DFT results

We ran DFT-r2SCAN on the manganese chromium selenide Mn3Cr3Se8 (R-3m) and found that its saturation magnetization is 0.88 T and its spin polarisation at the Fermi level is 100 %. When V2Se3 (C2/m) is calculated with r²SCAN+rVV10, the cell volume per atom is 20.2 Å³/atom. When L12 Ir3V (+3% [001] uniaxial strain) is calculated with WC (remark: without LO-TO splitting), the ω_max(Γ) is 184 cm⁻¹. When Ti4VZn5 (Pmmm) is calculated with DFT-r2SCAN, the heat of formation is -0.21 eV per atom. When BaGeIrO6 (P312) is calculated with DFT-r2SCAN (remark: without LO-TO splitting), the ω_max(Γ) is 730 cm⁻¹. We ran DFT-r2SCAN on Ca4As2S (I-42d) (remark: signs depend on the cell's orientation) and found that its nonlinear optical coefficient d14 is 3.92 pm/V. We ran r²SCAN+U on the indium tungsten oxide In2WO4 (P-3m1) and found that its density ρ is 5.86 g/cc. When CsHoZnTe3 (Cmcm) is calculated with revPBE, the cell volume per atom is 39.5 Å³/atom. Measurements on it find a volume of 35.31 Å³/atom (153 K, diffraction).